DFT results

According to BEEF-vdW, a (010)-oriented surface of Cd4S3Se in C2/m (slab thickness = 7.7 Å) has a surface IP of 5.42 eV. At the r2SCAN+rVV10 level, Y6InAs2Se3 in C2/m shows an As quadrupolar coupling magnitude of 14.4 MHz and a highest As NQR frequency of 7.26 MHz. According to r2SCAN with HSE06 band edges, O vacancy in M'-YTaO4 in P2/c (site 4g at 0.27 0.44 0.99, in the growth that favours it most) has a ΔEf(q = +2) with the Fermi energy at the VBM of -5.79 eV, a ΔEf(q = +1) with the Fermi energy at the VBM of -2.11 eV, a ΔEf(q = 0) with the Fermi energy at the VBM of 1.65 eV, a ΔEf(q = -1) with the Fermi energy at the VBM of 6.59 eV and a ΔEf(q = -2) with the Fermi energy at the VBM of 11.87 eV. At the DD-RSH-CAM level, Li vacancy in Li2CdSnS4 in Pmn21 (remark: further charges may be stable) shows an E(+3/+1) - E_VBM of 0.93 eV, an E_CBM - E(+3/+1) of 2.97 eV, an E(+1/0) - E_VBM of 1.07 eV, an E_CBM - E(+1/0) of 2.83 eV, an E(0/-1) - E_VBM of 1.12 eV and an E_CBM - E(0/-1) of 2.78 eV. At the r²SCAN level, Ca4PuS5 in I4/mmm shows a maximum spin moment within an atomic sphere of 5.11 μ_B. According to r²SCAN, K2ZrH6 in Ama2 has a r2SCAN-calculated gap in the absence of spin-orbit effects of 3.62 eV. At the r²SCAN level, pseudowollastonite (calcium metasilicate) in C2/c shows an average volume per atom of 13.2 Å3/atom. Measurements on it find a volume of 13.28 Å³/atom (diffraction). At the PBEsol+DMFT level, A15 Nb3Sn in Pm-3n (+0.8% uniaxial strain along [001]) shows a largest long-lived d-shell local moment in the paramagnetic state of 0.164 μ_B, a largest instantaneous d-shell magnetic moment of 1.749 μ_B and a m*/m_band of 1.129. According to r²SCAN, P_Se (next to 3 Cu and 3 Hf) in Cu2HfSe3 in P-1 (1/12 substitution) has an energy of substitution of 0.98 eV. According to r²SCAN, V12MnGa3 in Pmmm has a density of states at the Fermi energy of 0.88 per eV per atom. At the HSE06 level, Se_O in scheelite lutetium orthovanadate (Se doping level: 6.25%) shows a calculated widest DOS gap near the Fermi level EF of 2.274 eV and a calculated HOMO-LUMO energy gap ΔEHL of 2.274 eV. In the lab, undoped LuVO4 (I41/amd) shows a band gap of 3.8 eV (single crystal). According to r²SCAN, LaIrC2 in Amm2 has a La 5d partial density of states at the Fermi level per eV per La atom of 0.17, a La 4f partial density of states at the Fermi level per eV per La atom of 0.046, an Ir 5d partial density of states at the Fermi level per eV per Ir atom of 0.21 and a C 2p partial density of states at the Fermi level per eV per C atom of 0.085. According to r²SCAN, the (11-20) surface of Ba7Pd(BO3)6 in R-3 (ending in half a plane of Ba2O2 over Ba) has an energy of occupied surface states above the valence band maximum of 0.22 eV and an isotropic surface stress f (tensile positive) of 0.7 N/m. According to HSE06, a (10-14)-oriented surface of rhodochrosite (manganese carbonate) (O-terminated, with MnCO beneath, from the bulk band edges) has a surface IP of 7.10 eV. At the r²SCAN level, NiGe in P4/nmm shows a Ge quadrupolar coupling magnitude of 45.1 MHz and a highest Ge NQR frequency of 7.51 MHz. At the LDA level, SrAg3 in Pnma shows a DOS within ~0.4 eV of EF of 0.389 states/eV per atom and an energy difference ΔE with respect to the R-3m phase of -52.53 meV per atom. At the HSE06 + SOC level, the junction between Ge and In0.25Al0.3125Ga0.4375As grown on GaAs(110) shows a barrier height for holes going from Ge to In0.25Al0.3125Ga0.4375As of 0.633 eV, a calculated energy gap of Ge of 0.711 eV and a calculated energy gap of In0.25Al0.3125Ga0.4375As of 1.46 eV. According to r²SCAN, Ga5P3Se2S in Pmm2 (at a temperature of 300 K) has an a-axis lattice thermal conductivity of a single 100 nm grain of 12 W m-1 K-1, a κL ∥ b (within one 100 nm grain) of 4.6 W m-1 K-1 and a c-axis lattice thermal conductivity of a single 100 nm grain of 5.5 W m-1 K-1. At the PBE0 level, C on N's site next to Hf on Si's site in beta-Si3N4 in P63/m shows an E_bind for (C_N-Hf_Si)^+1 formed from C_N^+1 + Hf_Si^0 (energy cost of separating the pair) of -0.43 eV, an E_bind for (C_N-Hf_Si)^0 formed from C_N^0 + Hf_Si^0 (energy cost of separating the pair) of -0.56 eV and an E_bind for (C_N-Hf_Si)^-1 formed from C_N^-1 + Hf_Si^0 (energy cost of separating the pair) of -0.30 eV. At the HSE06 level, Na3SmDy2S6 in C2/m (remark: 4f levels left out) shows a calculated energy band gap of 3.16 eV. According to r²SCAN, a neutral C interstitial in Pt2NiAgCu8 in P2/m (24-atom cell, from the pure elements) has a formation energy E_f of 1.32 eV. According to PBEsol+DMFT at 600 K with a fixed double counting, Er2Re3Co in P63/mmc (remark: 4f levels left out) has a magnetic-ion share of the DMFT DOS at the gap edge where that share is smaller (0 if gapless or if a wide band sets the gap) of 0.00 %. At the r²SCAN level, BaRhP in P213 shows an intraband plasma frequency of 2.29 eV, a root-mean-square Fermi velocity of 4.16 ×10⁵ m/s and a ρ0 × λ of 39.8 ×10⁻¹⁶ Ω m². According to r2SCAN+U and HSE06, cobalt niobate in Pbcn has an electronic part of the relative permittivity (εel) of 4.93, an ε_ion of 18.9, a real part of the refractive index of 2.22, a birefringence Δn of 0.117, a sub-gap reflectivity R of 0.144 and an electronic polarizability αe of 13.9 Å³ per formula unit. At the r2SCAN+U level, La3U2O10 in P1 shows a calculated energy band gap of 1.11 eV. According to r²SCAN, TiIrGa2 in Cmcm has an average volume per atom of 15.6 Å3/atom. At the r²SCAN level, LiCuHgSiS4 in I-4 shows a lowest zone-center optical phonon frequency (negative if imaginary) of 50.12 cm⁻¹. According to HSE06, AlInB8P6Sb4 in Pm (-2% uniaxial strain along [010]) has an average volume per atom of 16.0 Å3/atom. At the r2SCAN+rVV10 level, AgS4 in C2/m shows an imaginary part of the interband dielectric function at 3 eV of 3.6 and an imaginary part of the interband dielectric function at 5 eV of 5.1. According to HSE06, with r2SCAN's spin-orbit correction, SbAsSe3 in Pnma has a calculated energy gap of the photodiode's absorbing layer of 0.82 eV. According to HSE06, a (001)-oriented surface of Pd2Al in Pnma (slab thickness = 3.9 Å) has a calculated energy band gap of 0.00 eV. According to r2SCAN+rVV10, C9H7Mo2N7O6 in P-1 has an average Bader charge of Mo of 2.76 e, an average Bader charge of C of 0.39 e, an average Bader charge of O of -0.94 e, an average Bader charge of N of -0.67 e and an average Bader charge of H of 0.19 e.